At the r2SCAN+rVV10 level, the (111) surface of MgGaAl2 (P4/mmm, tetragonal) shows a surface energy of 0.9 J/m².

At the DFT-r2SCAN level, La2Pd2Ge (C2/c, monoclinic) shows a resistivity times mean free path along worst axis of 131 ×10⁻¹⁶ Ω m².

At the HSE06 with spin–orbit coupling level, an In0.1875Al0.125Ga0.6875As/Al0.8125Ga0.1875As0.8125P0.1875 heterostructure, strained to GaAs (001) shows an electron barrier from the first layer into the second of 0.170 eV, a hole barrier from the first layer into the second of 0.547 eV, a computed first layer's gap of 1.23 eV and a computed second layer's gap of 1.95 eV.

According to DFT-r2SCAN, K2BiSbO4 (C2) (remark: without LO-TO splitting) has a highest zone-center phonon of 608 cm⁻¹.

According to DFT-r2SCAN, Hf2InC (R3m) has a states at the Fermi level of 0.21 per eV per atom.

According to SevenNet-0 (machine-learned potential), La2Hf2O5Se2 (I4/mmm, tetragonal) (-1.5% isotropic strain within the (001) plane) has an energy relative to the unstrained cell of 3.964 meV/atom and a mean in-plane stress, positive in tension of -2.294 GPa.

According to r2SCAN+rVV10 with HSE06 band edges, an Al-on-Mg antisite (AlMg) in MgAl2Se4 (R-3m, rhombohedral) (in the growth environment that most promotes this defect) (remark: further charges may be stable) has a formation energy with Fermi level in mid gap of -0.41 eV.

At the DFT-r2SCAN level, D022 VPt3 (I4/mmm) (+1.2% biaxial strain in the (001) plane) (remark: doubtful) shows a volume of 15 Å³ per atom. As measured, unstrained VPt3 (I4/mmm) has a volume of 14.36 Å³/atom (diffraction).

According to r2SCAN+SOC, Mo6IrCu (Pm-3, cubic) has a density of states within about 0.4 eV of the Fermi level of 0.948 states/eV per atom.

According to r2SCAN with spin–orbit coupling, Ca2Co3As4 (P-4m2, tetragonal) has a spin magnetisation of 0.19 T.

At the DFT-r2SCAN level, Hf2AlSi2 (Immm, orthorhombic) (-1.6% isotropic strain within the (010) plane) shows a density of states within about 0.2 eV of the Fermi level of 0.376 states/eV per atom, an energy relative to the unstrained cell of 7.500 meV/atom and a mean in-plane stress, positive in tension of -4.530 GPa.

According to DFT-HSE06, CoPaTe2 (R3m, rhombohedral) has a computed band gap of 0.7 eV.

According to DFT-r2SCAN, Sc3BC3 (Cmcm, orthorhombic) has a field gradient Vzz (B) of -3.30 ×10²¹ V/m², a field gradient's asymmetry (B) of 0.03, a quadrupole coupling size (B) of 3.24 MHz and a highest NQR line (B) of 1.62 MHz.

According to DFT-HSE06, Cl replacing O (Cl(O)) in scheelite GdVO4 (1/16 substitution) has a computed gap between filled and empty levels of 2.707 eV, a net spin moment of the cell of 29 μB and a largest spin moment on one atom of 6.849 μB.

According to DFT-r2SCAN, MgZn2Se3 (P31m) has a volume of 24 Å³ per atom.

At the DFT-r2SCAN level, Ba3In2Ga2Ge4 (P-3m1, trigonal) shows a mean interband ε2 from 800 to 2500 nm of 12.